Simulation summary

r2SCAN predicts that LiNiSn (P63/mmc) has a compression modulus of 86 GPa.
r2SCAN+rVV10 predicts that a film of GaF3 (01-12) [R-3c] on AlF3 (01-12) [R-3c] has an ideal work of separation of 2.17 J/m², a d_min (film–substrate) of 1.81 Å and an interfacial dipole of -0.422 eV.
r2SCAN gives Mo3B2 (P4/mbm) an average linear thermal expansion coefficient at 1000 K of 7.5 ppm/K and an average linear thermal expansion coefficient at 1300 K of 7.6 ppm/K.
r2SCAN+rVV10 with HSE06 band edges gives I-42d CdSnAs2(100) on I-42d AgAlSe2(101) a VBO (CdSnAs2 − AgAlSe2) of 0.60 eV and a CBO (CdSnAs2 − AgAlSe2) of -1.52 eV.
r2SCAN+rVV10 predicts that α-BiI (C2/m) has an elastic tensor component C11 of 20.2 GPa, an elastic tensor component C12 of 15.5 GPa, an elastic tensor component C13 of 7.1 GPa, an elastic tensor component C22 of 47.7 GPa, an elastic tensor component C23 of 4.3 GPa and an elastic tensor component C33 of 29.0 GPa.
r2SCAN predicts that a chemically disordered alloy of AlxMn1−xAs (x = 0.733) (F-43m) has an E_f of -0.5 eV atom⁻¹.
r2SCAN predicts that an Y3Si5 contact to Si (110), with F segregation has an interfacial energy per unit area (γ_int) of -0.53 J/m².
r2SCAN+rVV10 with HSE06 band edges predicts that Fm-3m Al(110) on C2/c ZrMo2O8(001) (remark: this method failed a lab check: a barrier's change between two metals on one substrate) has a Schottky barrier to the conduction band of 0.268 eV and a Schottky barrier to the valence band of 4.06 eV.
r2SCAN gives skutterudite iridium triantimonide a convex hull distance ΔE_hull of 0.0 meV atom⁻¹, a cohesive energy per atom of 4.09 eV atom⁻¹, a density of 9.13 g/cm3 and a formation energy per atom including spin-orbit coupling of -0.391 eV atom⁻¹. Experiment gives it a density of 9.35 g/cm³ (skutterudite, 298 K, X-ray density) and a formation enthalpy of -182 kJ/mol (powder, high-temperature direct synthesis calorimetry).
r2SCAN predicts that the (130) face of Zr5Rh (Cmcm) has a surface energy γ of 1.8 J/m².
r2SCAN+rVV10 gives amorphous Al46La38Hf16 oxide (remark: a learned potential made the glass) a density of 5.59 g/cm3.
r2SCAN predicts that Hf4Ga3Al (Pmm2) has a Hf 5d PDOS at EF (states/eV/Hf atom) of 0.80, a Ga 4s PDOS at EF (states/eV/Ga atom) of 0.004, a Ga 4p PDOS at EF (states/eV/Ga atom) of 0.12 and an Al 3p PDOS at EF (states/eV/Al atom) of 0.15.
r2SCAN+U predicts that Mg3Mn4O7 (Immm) has an elastic tensor component C11 of 279 GPa, an elastic tensor component C12 of 112 GPa, an elastic tensor component C13 of 79.6 GPa, an elastic tensor component C22 of 256 GPa, an elastic tensor component C23 of 117 GPa and an elastic tensor component C33 of 299 GPa.
r2SCAN with hybrid band edges predicts that the Nb0.8Hf0.2O2.4/GaN interface (remark: a learned potential made the glass) has a valence band discontinuity (barrier for holes) of 1.321 eV.
TPSS gives Pt5GaAs (P4/mmm) a cell volume per atom of 16 Å^3/atom.
r2SCAN gives Mo5C2 (C2/c) a ħω_p of 3.56 eV, a square root of the mean-square Fermi velocity of 3.22 ×10⁵ m/s, a ρ·λ of 13.4 ×10⁻¹⁶ Ω m², an ωp,min of 3.12 eV, a maximum plasma frequency of 3.85 eV and a product of bulk resistivity and mean free path (ρ0λ) along the optimal axis of 12.0 ×10⁻¹⁶ Ω m².
HSE06 predicts that the (10-11) face of La4ZnAl2 (R-3m) (8.9 Å thick film) has a near-Fermi-level density of states (DOS, window half-width ≈ 0.2 eV) of 0.668 states/eV per atom.
r2SCAN+rVV10 gives Ba4AgGa (P4/mmm) a ħω_p of 2.39 eV, a square root of the mean-square Fermi velocity of 3.67 ×10⁵ m/s, a ρ·λ of 34.2 ×10⁻¹⁶ Ω m², an ωp,min of 0.96 eV, a maximum plasma frequency of 2.85 eV and a product of bulk resistivity and mean free path (ρ0λ) along the optimal axis of 24.4 ×10⁻¹⁶ Ω m².
Boltzmann equation in r2SCAN+rVV10 predicts that AgCuAl2Te4 (I-4) has a ratio of coherence conductivity κc to total lattice thermal conductivity κL at 300 K (BTE with the r2SCAN functional) of 2.00 %, a ratio of the largest to the smallest principal lattice thermal conductivity at 300 K in r2SCAN with van der Waals interactions of 1.23, a minimum over directions of the lattice thermal conductivity (LTC) at 300 K using r²SCAN with a dispersion correction of 3.40 W/m-K, a r2SCAN+vdW average phonon linewidth-to-frequency ratio at 300 K of 1.6 % and a direction-averaged lattice contribution to the thermal conductivity at 300 K from Boltzmann transport theory at the r2SCAN level of 3.92 W/m-K.
r2SCAN gives PtSnSe (P213) (remark: signs depend on the cell's orientation) a piezoelectric coefficient d14 of -0.9 pC/N.
r2SCAN gives Ca2AgTeO6 (P1) a convex hull distance ΔE_hull of 69 meV atom⁻¹, a cohesive energy per atom of 4.50 eV atom⁻¹, a density of 5.16 g/cm3 and a formation energy per atom including spin-orbit coupling of -1.859 eV atom⁻¹.
HSE06 gives CsSn2MoF8 (P-1) a calculated VBM–CBM gap of 3.4 eV.
r2SCAN+rVV10 gives Pm-3m LaB6(111) on P63/m Si3N4(10-10) (remark: this method failed a lab check: work of separation) an ideal work of separation of 1.82 J/m².
r2SCAN predicts that Sc2AlGe2 (P4/mbm) has an elastic tensor component C11 of 164 GPa, an elastic tensor component C12 of 74.0 GPa, an elastic tensor component C13 of 62.2 GPa, an elastic tensor component C33 of 168 GPa, an elastic tensor component C44 of 87.0 GPa and an elastic tensor component C66 of 56.4 GPa.